First-principles data

[r²SCAN] CaCoPt2Si2 [Cmmm, no. 65]: ΔHf = -0.8 eV atom⁻¹
[HSE] CaBi2S4, neutral vacant S site (Vac_{S}) (6-fold site) in a sheet, 28-atom cell, chemical potentials of the pure elements: E_f = 3.1 eV
[r2SCAN+U] BeFeCrO4 [Pnma, no. 62]: net magnetization = 0.0 μ_B/atom
[GW (G0W0 from HSE06)] tetragonal silver indium selenide, uniaxial [001] strain of +2.4%, laterally clamped: computed Eg (direct) = 0.975 eV, median energy of optical transitions = 5.015 eV; vs measured: unstrained AgInSe2 (chalcopyrite, I-42d): band gap = 1.22 eV (13 K, optical absorption)
[r2SCAN+rVV10] Th4GeAsTe2 [P2/m, no. 10]: 6d orbital population per Th atom (occupied states) = 2.8, 5f orbital population per Th atom (occupied states) = 0.5, band center ε_5f − EF of occupied Th states = -1.86 eV, 4s orbital population per Ge atom (occupied states) = 1.2, band center ε_4s − EF of occupied Ge states = -8.49 eV, 4p orbital population per Ge atom (occupied states) = 2.9
[HSE06 with spin–orbit coupling] Ge0.15625Si0.84375/Si heterojunction on a (001) Si0.5Ge0.5 substrate: conduction band discontinuity ΔEc (positive if higher in Si) = -0.127 eV, valence band discontinuity ΔEv (positive if higher in Ge0.15625Si0.84375) = 0.0710 eV, computed band gap of Ge0.15625Si0.84375 = 0.849 eV, computed band gap of Si = 0.793 eV
[r²SCAN] Ca2MgPt3 [R-3m, no. 166]: absorption cross section per unit volume of a small sphere in water from 400 to 700 nm = 20 μm²/μm³, absorption cross section per unit volume of a small sphere in water from 700 to 1350 nm = 6.0 μm²/μm³
[OFR2] Ca2PdIn8 [P4/mmm]: density of states within about 0.4 eV of the Fermi energy = 0.429 states/eV per atom